Computed values

r2SCAN+rVV10 run on PSSe3Y [P-1] (remark: without LO-TO splitting) finished: maximum zone-center phonon frequency (no LO-TO splitting) = 520 cm-1
r2SCAN+rVV10 run on YBiSe3 [R3m], at 600 K finished: median phonon MFP for thermal transport = 20 nm, v_median of heat-carrying phonons = 1.7 km s⁻¹, median phonon lifetime (heat-carrying modes) = 9.8 ps
r2SCAN meta-GGA run on NO2SiY [Pnma] finished: magnetic moment per atom = 0.00 μB per atom
r2SCAN meta-GGA run on KSe2Ti [C2/c] finished: volume per atom = 30.9 Å³ per atom
r2SCAN meta-GGA run on GaLiMg2 [Fm-3m] finished: number of electrons in occupied 4s states per Ga atom = 1.6, mean energy of the filled gallium 4s states measured from the Fermi level = -6.71 eV, number of electrons in occupied 4p states per Ga atom = 4.0, mean energy of the filled gallium 4p states measured from the Fermi level = -2.58 eV
DFT (PBEsol) run on AgCu4Pt4Ti [Pmmm], at a pressure of 5 GPa finished: volume per atom = 13.4 Å³ per atom
AM05 run on 4H-SiC [P63mc], +3% biaxial strain in the (10-10) plane finished: volume per atom = 11.0 Å³ per atom [lab value: unstrained SiC (24-layer polytype, R3m): volume 10.37 Å³/atom (diffraction)]
DFT (PBEsol) run on Cr2Pt2N [P63/mmc] finished: heat of formation = -0.44 eV/atom
r2SCAN meta-GGA run on Zr2PdPtAl2 [P-6m2] finished: ρλ product along the least favorable axis = 22.7 ×10⁻¹⁶ Ω m²
r2SCAN meta-GGA run on Cd6LaSc [P4/mmm], (001) biaxial strain, ε = -1.6% finished: N(E) within ~0.2 eV of EF = 0.339 states/eV per atom, ΔE vs. the undeformed cell = 1.904 meV per atom, mean in-plane normal stress in the tension-positive convention = -1.060 GPa
r2SCAN+rVV10 run on monolayer HfSe2 on HfSiS finished: work of adhesion W_adh for rigid separation = 0.266 J/m2, interface distance d = 3.332 Å, contact work function = 4.715 eV, vacuum level (VL) shift due to the added sheet = 0.300 eV
HSE06 hybrid DFT run on AsBi2Ca6P [P2_1/c], substitutional O impurity at the As site finished: trap level Et − Ev (+1/0) = 1.37 eV, donor ionization energy (+1/0) = 0.00 eV
r2SCAN + spin-orbit coupling run on Se4SnTe [C2/m], conduction-band electrons (remark: The undoped crystal's own electrons and holes change the coefficient by 10 μV/K or more up to 10¹⁸ per cm³ at 300 K, up to 10¹⁹ at 600 K and up to 10²⁰ at 900 K, and the second set's often at heavier doping and lower temperature too. Those values hang on the gap, and on giving electrons and holes the same relaxation time. r2SCAN usually makes a gap too narrow. HSE06 gives these bands a gap of 0.47 eV) finished: absolute Seebeck coefficient S(T = 300 K) at doping level N = 1e+18 cm⁻³ = -385 uV/K, absolute Seebeck coefficient S(T = 300 K) at doping level N = 1e+19 cm⁻³ = -250 uV/K, absolute Seebeck coefficient S(T = 300 K) at doping level N = 1e+20 cm⁻³ = -103 uV/K, absolute Seebeck coefficient S(T = 300 K) at doping level N = 1e+21 cm⁻³ = -31 uV/K
r2SCAN meta-GGA run on Ba2LaO6Ta [R-3] finished: lowest Γ-point phonon frequency excluding acoustic modes (imaginary reported as negative) = 32.29 cm-1
r2SCAN meta-GGA run on In3Rh3Sn [R-3m] finished: mean atoms-in-molecules (AIM) charge on Rh = -0.77 e, mean atoms-in-molecules (AIM) charge on In = 0.60 e, mean atoms-in-molecules (AIM) charge on Sn = 0.49 e
DFT (PBEsol) run on Pt2RhTi3 [P4/mmm], (110) facet, 8.0 Å thick finished: specific surface energy = 2.37 J/m2
HSE06 hybrid DFT run on CuS2Tb [P2_1/c] (remark: 4f levels left out) finished: calculated band-gap energy = 2.18 eV
r2SCAN with HSE06 band edges run on MgO6Sr2Te [C2/m], substitutional Dy impurity at the Sr site, at the allowed chemical potentials that minimize its formation energy (remark: further charges may be stable) finished: midgap formation energy = 0.44 eV
r2SCAN+U run on Cr3Na4O8V [R-3m] finished: calculated band-gap energy = 1.51 eV
r2SCAN meta-GGA run on Ca2MgSi2 [C2/m] finished: interband ε2 at 0.5 eV = 7.7, interband ε2 at 0.75 eV = 6.6, interband ε2 at 1 eV = 8.8, interband ε2 at 1.25 eV = 9.2, interband ε2 at 1.5 eV = 13, interband ε2 at 2 eV = 17
r2SCAN+U run on CoFrO4P [Pna2_1] finished: francium electric field gradient (Vzz) = 19.6 ×10²¹ V/m², EFG asymmetry (Fr) = 0.81, cobalt electric field gradient (Vzz) = -0.77 ×10²¹ V/m², EFG asymmetry (Co) = 0.77, magnitude of the Co quadrupole coupling constant = 7.84 MHz, highest ν_NQR(Co) = 1.57 MHz
r2SCAN+U run on MgMn(CO3)2 [R-3], at 600 K finished: lattice heat conductivity = 4.2 W/(m K), monoisotopic lattice thermal conductivity = 4.2 W/(m K), polycrystalline lattice thermal conductivity (100 nm grain size) = 3.7 W/(m K), thermal diffusivity of the lattice = 1.2 mm²/s, isochoric heat capacity per unit volume = 3.48 MJ/(m³ K), heat-capacity-weighted phonon–phonon linewidth in per cent of frequency = 3.2
r2SCAN+rVV10 run on AlCl4Rb [Pnma] finished: hull distance = 0.0 meV per atom, atomisation energy per atom = 3.74 eV/atom, ρ = 2.41 g/cm3
r2SCAN with HSE06 band edges run on GeO8Sn3 [Immm], substitutional Dy impurity at the Sn site, 2a site at (0, 0, 0) (remark: further charges may be stable) finished: luminescence band width at 300 K for capture of an electron by the defect with charge 0 = 0.65 eV